Computed values

## InPO$_{4}$·H$_{2}$O in P$\bar{1}$
HSE06 results
computed band gap: 5.5 eV

## BaLaFeTaO6 in I-4, -0.8% uniaxial strain along [100]
r2SCAN results
computed band gap: 0.0 eV

## KPuP$_{2}$S$_{7}$ in P2$_{1}$/c
HSE06 results
computed band gap: 3.1 eV

## SrMgAu$_{2}$Sn$_{2}$ in P$\bar{3}$m1
rev-vdW-DF2 results
computed band gap: 0.0 eV

## NaSm3SiS7 in P63
r2SCAN results
remark: 4f levels left out
computed band gap: 2.4 eV

## Mg$_{2}$CdO$_{3}$ in P$\bar{3}$m1
vdW-DF-cx results
computed band gap: 2.1 eV

## Sn$_{2}$TeSe$_{6}$ in C2/m
LDA results
computed band gap: 0.2 eV

## Lu$_{0.375}$Bi$_{0.625}$VO$_{4}$ in I4$_{1}$/amd, randomly substituted solid solution
HSE06 results
computed band gap: 4.1 eV

## Rb$_{4}$IO$_{6}$ in R$\bar{3}$c
HSE06 results
computed band gap: 0.8 eV

## HfWSe$_{2}$Te$_{2}$ in P3m1
HISS results
computed band gap: 0.0 eV

## CaMn$_{2}$Ge$_{2}$ in I4/mmm
r2SCAN results
computed band gap: 0.0 eV

## marcasite-type RuSb$_{2}$ in Pnnm
HSE06 results
computed band gap: 0.5 eV
observed: band gap 0.29 eV (marcasite, single crystal, electrical resistivity)

## tetragonal KCuF$_{3}$ in I4/mcm
HSE06 results
computed band gap: 4.4 eV

## Mg$_{2}$Rh in P$\bar{6}$2m
r2SCAN results
computed band gap: 0.0 eV

## ZnV$_{2}$Te$_{4}$ in C2/m
HSE12 results
computed band gap: 0.0 eV

## Sr$_{2}$AgCuSe$_{2}$F$_{2}$ in P$\bar{4}$m2
HSE06 results
computed band gap: 2.2 eV

## ReSbO$_{6}$ in P2$_{1}$/m
r2SCAN results
computed band gap: 2.1 eV

## Ti3AlN in Pm-3m
r2SCAN results
computed band gap: 0.0 eV

## HfMoGe in Pnma, (100) surface, 10.4-Å-thick slab
r2SCAN+SOC results
computed band gap: 0.0 eV

## RbZnMoF$_{6}$ in Imma
HSE06 results
computed band gap: 3.8 eV

## Cs$_{3}$NpCl$_{6}$ in C2/m
HSE06 results
computed band gap: 3.7 eV

## Ca$_{3}$V$_{5}$O$_{12}$ in C2/c
HSE06 results
computed band gap: 2.1 eV

## YUSe4 in C2/m
r2SCAN+rVV10 results
computed band gap: 1.0 eV

## K$_{2}$ReF$_{6}$ in P$\bar{3}$m1
HSE06 results
computed band gap: 4.1 eV

## TaOs2 in Cmcm
r2SCAN results
computed band gap: 0.0 eV

## KRb2Ag3O6 in C2/m
HSE06 results
computed band gap: 2.3 eV

## C$_{16}$H$_{26}$Cl$_{2}$N$_{4}$O$_{4}$Pt in P$\bar{1}$
HSE06 results
computed band gap: 2.8 eV

## Ca$_{4}$BiBr$_{5}$ in C2/m
HSE06 results
computed band gap: 1.9 eV

## HfZr3Se12 in Cm, +3% uniaxial strain along [010], other dimensions held
r2SCAN results
computed band gap: 0.9 eV

## LiAg2BiCl6 in R3
HSE06 results
computed band gap: 4.3 eV

## SiC in Pbam
HSEsol results
computed band gap: 3.2 eV
observed: SiC (phase not stated): band gap 3.23 eV (one of several polytypes)

## Mg3Rh2PtIn3 in P-62m
r2SCAN results
computed band gap: 0.0 eV